At the r2SCAN+rVV10 level, the Pm$\bar{3}$m CuAu$_{3}$(110)/P6$_{3}$cm YInO$_{3}$(11$\bar{2}$0) interface (remark: this method failed a lab check: work of separation) shows a work of separation W$_{sep}$ of 1.34 J/m^2. At the r2SCAN+U level, Ba1 F5 Fe1 (space group C2/c) shows a volume of 15.1 A^3/atom. When Ba1 F5 Fe1 (P21/c) is measured, the volume is 15.30 Å³/atom (diffraction). At the DFT-HSE06 level, Ca1 P2 Zn2 (space group P$\bar{3}$m1) (geometry optimized with r2SCAN) shows a theoretical E$_{gap}$ of 1.52 eV. At the DFT-r2SCAN level, TlY2PuO8 (space group Cmmm) shows a splitting between the top valence band and the next same-spin band of 0.10 eV.